Crystal & Symmetry & System & experiment & Theory & Cell volume per atom [Å³ per atom] \\
\hline
Sc₄RhAl₁₂ intermetallic & Im3̄m & - & - & DFT (r2SCAN) & 17.2 \\
strontium cobalt nickel oxide (SrCoNi₃O₈) & R3̄m & - & - & CHGNet 0.3.0 (machine-learned potential) & 12.6 \\
ZrTi₄Cu intermetallic & P4/mmm & - & - & DFT (r2SCAN) & 17.2 \\
gallium aluminum telluride (GaAlTe₃) & Cc & - & - & r²SCAN+rVV10 & 31.4 \\
sodium lanthanum bismuth sulfide (Na₂LaBiS₄) & P2/m & - & - & SevenNet-l3i5 (machine-learned potential) & 25.2 \\
SnTi₄GeC₂ & P6̄m2 & - & - & DFT (r2SCAN) & 14.1 \\
hexagonal cadmium telluride & - & - & CdTe (F-43m): volume 34.01 Å³/atom (diffraction) & DFT (r2SCAN) & 35.3 \\
NbHfSi₂C₄ & Pm & 1:1 superlattice & - & PET-MAD-S 1.6 (machine-learned potential) & 12.3 \\
Sc₄CCl₅ & C2/m & - & - & DFT (r2SCAN) & 19.8 \\
Al₂GaP₂Sb & I4̄m2 & under 1 GPa pressure & - & DFT (r2SCAN) & 22.9 \\
SrAgIn & C2/m & - & - & hybrid DFT (HSE06) & 28.4 \\
magnesium cadmium tungsten oxide (MgCd₂WO₆) & R3 & - & - & PET-MAD-S 1.6 (machine-learned potential) & 11.6 \\
C₈H₁₂Cl₂O₄ & P2₁/c & - & - & r²SCAN+rVV10 & 9.8 \\
manganese aluminum boride MAB phase & - & - & volume 9.35 Å³/atom (diffraction) & optPBE-vdW & 9.1 \\
TeF6 & Im-3m & at 6 GPa & - & rev-vdW-DF2 & 14.7 \\
TlCaGeCl5 & C2/c & - & - & r²SCAN+rVV10 & 29.8 \\